Calculated properties

According to DFT-r2SCAN, Na3Pd3Cd2 (space group P-62m) has a theoretical band gap of 0.0 eV. At the DFT-HSE06 level, La₂FeSi (lanthanum iron silicide) (space group R3m) shows a theoretical band gap of 0.0 eV. According to DFT-HSE06, Rb₃Dy₂TmO₆ (rubidium dysprosium thulium oxide) (space group C2/m) (remark: 4f levels left out) has a theoretical band gap of 5.1 eV. At the DFT-HSE06 level, RbLaPuCl₆ (rubidium lanthanum plutonium chloride) (space group P-31c) shows a theoretical band gap of 1.7 eV. At the rVV10 level, a sheet of SiTe (space group P-3m1) (2 layers) shows a theoretical band gap of 0.0 eV. Experimentally, bulk SiTe (amorphous) has an optical gap of 1.24 eV (mobility edge to mobility edge transition, pump-probe reflectivity). According to GW (G0W0 from r²SCAN), MgZnO₂ (magnesium zinc oxide) (space group Pmc2₁) has a theoretical band gap of 4.7 eV. In experiments on Mg0.5Zn0.5O (alloy), the band gap is 4.5 eV (film). According to DFT-HSE06, Sc₂SnO (scandium tin oxide) (space group P6₃/mmc) has a theoretical band gap of 0.0 eV. At the DFT-HSE06 level, YGaN₂ (yttrium gallium nitride) (space group R-3m) shows a theoretical band gap of 2.6 eV. According to DFT-HSE06, Ba2Ti2F11 (space group P3221) has a theoretical band gap of 0.5 eV. According to DFT-HSE06, a statistically disordered mixed crystal of Mn₀.₅Fe₀.₅SiO₃ (space group P2₁/c) has a theoretical band gap of 3.3 eV. At the DFT-HSE06 level, Ba₄ZrSb₄ (barium zirconium antimonide) (space group P-1) shows a theoretical band gap of 1.2 eV. At the DFT-HSE06 level, SnPbSi (tin lead silicide) (space group Imm2) (at the lattice parameters of SnGeSi) shows a theoretical band gap of 0.0 eV. At the r²SCAN+rVV10 level, La3Bi5O8I4Cl4 (space group Pmm2) shows a theoretical band gap of 2.2 eV. According to DFT-HSE06, SrMgSn₂Cl₈ (strontium magnesium tin chloride) (space group P2/m) has a theoretical band gap of 3.8 eV. According to r²SCAN-L, the Pd-Sn compound Pd₂Sn (space group P6₃/mmc) has a theoretical band gap of 0.0 eV. In experiments on Pd2Sn (C37, Pnma), the band gap is 0 eV (a metal, no gap). At the DFT-HSE06 level, CeGa₃(BO₃)₄ (space group R32) shows a theoretical band gap of 4.6 eV. At the DFT-HSE06 level, Tl₂ScInO₆ (thallium scandium indium oxide) (space group R3) shows a theoretical band gap of 2.1 eV. At the DFT-HSE06 level, a random alloy of Ca2Ni0.25Co0.75WO6 (space group P21/c) shows a theoretical band gap of 3.6 eV. At the PBEsol+DMFT level, the Ti-Au-Al compound Ti₂AuAl (space group I4/mmm) (at the lattice parameters of Hf₂AuAl) shows a theoretical band gap of 0.0 eV. At the DFT-HSE06 level, ilmenite-type CuVO3 (space group R-3) shows a theoretical band gap of 1.4 eV. At the DFT-HSE06 level, Nb₃Ge₂Sn (space group P3m1) shows a theoretical band gap of 0.0 eV. According to DFT-HSE06, Pr₂MgGe₂ (praseodymium magnesium germanide) (space group P4/mbm) (remark: 4f levels left out) has a theoretical band gap of 0.0 eV. At the DFT-HSE06 level, Rb3K(CO3)2 (space group P-3m1) shows a theoretical band gap of 5.1 eV. At the DFT-r2SCAN level, LaNbO₄ (lanthanum orthoniobate) (space group I4₁/a) shows a theoretical band gap of 4.7 eV. As measured, LaNbO4 (monoclinic fergusonite, C2/c) has a band gap of 4.35 eV (powder, UV-vis diffuse reflectance). According to r²SCAN+U, Mn₂(BO₃)F (space group Pnma) has a theoretical band gap of 3.0 eV. At the DFT-HSE06 level, Li₂TiF₆ (lithium hexafluorotitanate) (space group P4₂/mnm) shows a theoretical band gap of 6.7 eV. According to DFT-r2SCAN, Zn2SiO4 (space group I-42d) has a theoretical band gap of 3.4 eV. In the lab, Zn2SiO4 (willemite, R-3) shows a band gap of 5.4 eV. At the DFT-HSE06 level, alpha-cesium fluorosulfinate shows a theoretical band gap of 6.2 eV. According to DFT-HSE06, sphalerite-type cadmium(II) telluride has a theoretical band gap of 1.6 eV. In the lab, it shows a band gap of 1.5 eV (zinc blende). According to DFT-HSE06, Pb₂SnTiO₆ (lead tin titanium oxide) (space group Fm-3m) ((001) biaxial strain, ε = +0.75%) has a theoretical band gap of 3.6 eV. According to DFT-HSE06, NbP₂ (niobium diphosphide) (space group C2/m) ((001) biaxial strain, ε = +2%) has a theoretical band gap of 0.0 eV. According to DFT-PBEsol, the (1 0 0) surface plane of TaNb₂Si₂ (tantalum niobium silicide) (space group P4/mbm) (13.4 Å thick layer) has a theoretical band gap of 0.0 eV.